## NaGeBO4 [R3c]
HSE06 results
calculated direct gap E$_{g}$^dir: 5.21 eV

## Rb$_{2}$AgAuCl$_{6}$ [C2/m, monoclinic]
r²SCAN+rVV10 results
ρ: 4.18 g/cm3
energy above the lowest-energy combination of other phases: -11 meV per atom
cohesive energy: 2.97 eV atom⁻¹

## strontium nitride hydride [R$\bar{3}$m, rhombohedral]
LDA results
E$_{form}$: -0.87 eV atom⁻¹

## Ta$_{2}$CS [P6$_{3}$/mmc, hexagonal]
r²SCAN+rVV10 results
ρ: 12.46 g/cm3
cohesive energy: 7.71 eV atom⁻¹
electronic density of states at the Fermi level N(E$_{F}$): 0.372 per eV per atom

## gadolinium copper oxide [Cmce, orthorhombic]
r²SCAN results
cell volume per atom: 12.9 Å³/atom
experiment: Gd2CuO4 (I4/mmm): volume = 12.75 Å³/atom (diffraction)

## γ-titanium monoaluminide [P4/mmm, tetragonal], -2.4% uniaxial strain along [110], other dimensions held
PBEsol results
EPC constant λ: 0.449
electron mean free path λ (300 K): 5.116 nm

## zinc-blende SiGe
r²SCAN results
electron effective mass m*: 0.26 m_0

## LaRu2As2 [I4/mmm], no spin
r²SCAN results
rigidity modulus: 56 GPa
E: 144 GPa

## Na$_{3}$AuP$_{2}$ [P$\bar{1}$, triclinic]
PBE results
ρ: 3.51 g/cm3
energy above the lowest-energy combination of other phases: 98 meV per atom
cohesive energy: 2.58 eV atom⁻¹
electronic density of states at the Fermi level N(E$_{F}$): 0.06 per eV per atom

## Cd$_{3}$HgS$_{4}$ [Cm, monoclinic]
PBE results
remark: doubtful: it includes the strain energy of another functional's geometry
E$_{form}$: -0.52 eV atom⁻¹

## Bi3SbSe3Te3 [Pm], sheet, 1 layer
LDA results
surface IP: 5.48 eV

## InTe [P-6m2], sheet, 2 layers
PBE+D3(BJ) results
remark: doubtful
surface electron affinity χ: 4.06 eV

## CoAl$_{5}$ [P2/m, monoclinic]
r²SCAN results
density of states within about 0.2 eV of the Fermi energy: 0.325 states/eV per atom
Hill-averaged shear modulus G$_{H}$: 70.77 GPa
E$_{VRH}$: 177.2 GPa
ħω_p (directional average): 5.184 eV
orientationally averaged ρλ figure of merit: 14.66 10⁻¹⁶ Ω m²
Poisson's ratio (Hill): 0.252

## InAlP$_{2}$ [P$\bar{4}$m2, tetragonal], +0.8% biaxial strain in the (100) plane
GW (G₀W₀@PBEsol) results
calculated band-gap energy: 2.09 eV
experiment: Al0.5In0.5P (alloy, F-43m): smallest direct gap = 2.69 eV (film, 5 K)

## TaVN$_{2}$ [P$\bar{6}$m2, hexagonal]
PBEsol results
lowest optical phonon frequency at Γ (imaginary shown as negative): 229.7 cm-1

## NaAg$_{3}$O$_{2}$ [Ibam, orthorhombic]
r²SCAN results
ρ: 6.61 g/cm3
energy above the lowest-energy combination of other phases: -25 meV per atom
cohesive energy: 3.13 eV atom⁻¹